Computed values

Ba3Fe2O5Te [P4/mmm] by r²SCAN → electrons per atom (filled shells, Ba 5p) 5.9, band centre from the valence band top (filled shells, Ba 5p) -12.44 eV, electrons per atom (filled shells, Fe 3d) 5.9, band centre from the valence band top (filled shells, Fe 3d) -5.21 eV, electrons per atom (filled shells, O 2p) 5.2, band centre from the valence band top (filled shells, O 2p) -3.74 eV
tetragonal LaScGa₂ [P4/mmm], uniaxially strained by -1% along [001] by mBEEF → volume 22.2 Å³ per atom
cubic Pb₃GeTe₄ [I-43m] by r²SCAN → electronic permittivity 21.87
β-ThCl₄(101) grown on cubic Ge(111) by r2SCAN+rVV10 with HSE06 band edges → valence offset (film less substrate) -3.78 eV, conduction offset (film less substrate) 0.623 eV
TiSn3S8 [R-3m] by GGA-PBEsol → calculated widest gap near the Fermi level 0.441 eV, calculated gap between filled and empty levels 0.441 eV
monoclinic Ni₅Pd₂Pt₂ [C2/m] by r²SCAN → mean Bader charge (Ni) 0.27 e, mean Bader charge (Pd) -0.17 e, mean Bader charge (Pt) -0.51 e
tetragonal Ba₅Ag [P4/mmm] by r²SCAN → cohesive energy 2.25 eV/atom, density 4.01 g/cm³
CsMnHfS3 [Cmcm] by r²SCAN → calculated band gap 0.00 eV
trigonal W₂MoAl₃N₆ [P3m1], neutral vacant N site (VN) (site 4 of 6), 48-atom host supercell by r²SCAN (remark: doubtful) → net spin moment of the cell 2.897 μB
tetragonal ordered Ti₂Ga₂.₅Al₀.₅ [P4/m] by r²SCAN → bulk modulus 119 GPa
monoclinic TlMnVBr₆ [C2] by r2SCAN+U+rVV10 shifted to the HSE06 gap → refractive index at long wavelengths 2.04, electronic permittivity 4.17, refractive index at 589 nm 2.15, birefringence at long wavelengths 0.064, birefringence at 589 nm 0.185, onset of direct absorption at 1 per μm 1.87 eV
cubic mercuric fluoride (HgF₂) [Fm-3m] by r²SCAN → volume 14.3 Å³ per atom; vs lab value: volume 14.17 Å³/atom (diffraction)
triclinic C₂₂H₁₈CuLu₂N₂O₁₈ [P-1] by r2SCAN + SOC → orbital moments (spins along [1 0.71 0.28], Cu) 0.022 μB, orbital moments (spins along [−0.70 1 −0.13], Cu) 0.023 μB
cubic HfCo₄Zn [F-43m] by HSE → density of states within about 0.4 eV of the Fermi level 0.377 states/eV per atom, spin polarisation near the Fermi level -3.98 %, largest spin moment on one atom 1.963 μB
tetragonal CaFeSn₃ [I4mm] by SCAN+rVV10 → calculated band gap 0.00 eV
tetragonal LuRuIrGa₂ [I-4m2] by GGA-PBEsol → resistivity times mean free path, ρλ (in the basal plane) 24.06 10⁻¹⁶ Ω m², resistivity times mean free path, ρλ (along c) 49.46 10⁻¹⁶ Ω m², Poisson's ratio (Hill average) 0.430, longitudinal speed of sound in a polycrystal 3.839 km/s, transverse speed of sound in a polycrystal 1.346 km/s, elastic Debye temperature 176.6 K